Formula; Symmetry; Case; Method; Remark; Volume [Å³/atom]; measured
MnTiN2; Pna21; -; r2SCAN; -; 12.2; -
tetragonal Cd₂Hg₂ZnS₅; I4̄m2, no. 119; -1.5% biaxial strain in the (001) plane; PBEsol0; -; 23.3; -
trigonal ZrSnS₂Te₂; P3m1, no. 156; -0.75% uniaxial strain along [11-20]; HSE06+D3(BJ); -; 25.2; -
triclinic MgBiSbF₁₂; P1, no. 1; +1.5% biaxial strain in the (001) plane; r²SCAN+rVV10; -; 13.2; -
monoclinic KSeO₂F; P2₁/m, no. 11; -; MACE-MPA-0 (machine-learned potential); -; 20.7; -
cubic Hg₃Te₂Br₂; I2₁3, no. 199; -; r²SCAN+rVV10; -; 31.3; volume 31.01 Å³/atom (diffraction)
monoclinic Tl₃LaO₆; P2₁/m, no. 11; -; r2SCAN; -; 14.4; -
rhombohedral CsSiCl₂F₃; R3, no. 146; -; r²SCAN+rVV10; -; 23.5; -
cubic BN; F4̄3m, no. 216; -; GFN1-xTB (tight binding); -; 5.9; volume 5.91 Å³/atom (diffraction)
tetragonal Sr₂Au₄ZnSi₃; P4̄m2, no. 115; -; r2SCAN; -; 20.1; -
BiAlO3; R-3c; -; HSE06; -; 10.7; -
rock-salt LaSb; -; -; r²SCAN+D3; -; 34.8; volume 34.17 Å³/atom (diffraction)
tetragonal Rb₂MgH₄; I4/mmm, no. 139; -; LDA; -; 16.0; -
monoclinic Rb₂NaCu₂Cl₆; C2/m, no. 12; -; r²SCAN+rVV10; -; 26.9; -
orthorhombic Sr₃GeBr₂; Immm, no. 71; -; r²SCAN+rVV10; -; 33.3; -
trigonal SrMnTeO₆; P312, no. 149; -; HSE06; -; 13.4; -
hexagonal Fr₆Se₂IBr; P6̄m2, no. 187; -; HSE12; -; 60.7; -
Ba2SrIn2; C2/m; -; r2SCAN; -; 40.1; -
monoclinic Ge₅Se₅S; Cm, no. 8; -; LDA; -; 21.8; -
rhombohedral Sc₄CoIr₂; R3̄m, no. 166; -; r2SCAN; -; 18.3; -
monoclinic Ca₂BN; P2₁/c, no. 14; -; r2SCAN; -; 18.9; -
triclinic C₃₆H₃₀N₄; P1̄, no. 2; -; r²SCAN+rVV10; -; 9.5; volume 10.29 Å³/atom (296 K, diffraction)
Sr2IrRuFe2Pb4; C222; -; HSE06; doubtful; 24.3; -
tetragonal InAl₄Sb₄As; I4̄, no. 82; -; PET-OMAD-S+D3(BJ) (machine-learned potential); -; 27.7; -